DFT results

Compound  Symmetry  Case  experiment  Functional  Remark  Result
MoS2  P63/mmc, hexagonal  -  volume 17.73 Å³/atom (diffraction)  r²SCAN+rVV10  -  atomic volume 20 Å3/atom
Mg6GeO8  Fm-3m, cubic  free holes  -  HSE06 with spin–orbit coupling  -  Seebeck coefficient α for a doping density of 1e+18/cm³ at room temperature 784 μV/K; Seebeck coefficient α for a doping density of 1e+19/cm³ at room temperature 586 μV/K; Seebeck coefficient α for a doping density of 1e+20/cm³ at room temperature 389 μV/K; Seebeck coefficient α for a doping density of 1e+21/cm³ at room temperature 197 μV/K
KCl (100)/CaCrO4 (100) stack, fit 2  -  -  -  r²SCAN+rVV10  -  separation work 0.317 J/m2; closest atomic contact across the interface 2.68 Å; interface dipole barrier -0.565 eV
inverse spinel CoFe2O4  Imma, orthorhombic  -  -  HSE06 hybrid DFT  in the model cell's axes, which needn't be the real crystal's  elastic stiffness c11 318 GPa; elastic stiffness c12 121 GPa; elastic stiffness c13 153 GPa; elastic stiffness c33 272 GPa; elastic stiffness c44 84.3 GPa; elastic stiffness c66 57.5 GPa
In3PO4  P63  interstitial Cu, in the growth that favours it most  -  r²SCAN with HSE06 band edges  -  E_form at the VBM (q = +1) 0.53 eV
CrSi  P213, cubic  ε_[110] = -1.5%, uniaxial  -  MACE-MPA-0 (machine-learned potential)  -  E_strain 2.288 meV per atom; applied uniaxial stress (σ > 0 for tension) -3.837 GPa
LaMg4Ga2  P42/mnm, tetragonal  -  -  r2SCAN meta-GGA  -  ρλ product along the least favorable axis 19.8 ×10⁻¹⁶ Ω m²
(ClO2)BF4  Cc, monoclinic  -  -  r²SCAN+rVV10  -  B phonon band center 883 1/cm; Cl phonon band center 418 1/cm; O phonon band center 444 1/cm; F phonon band center 346 1/cm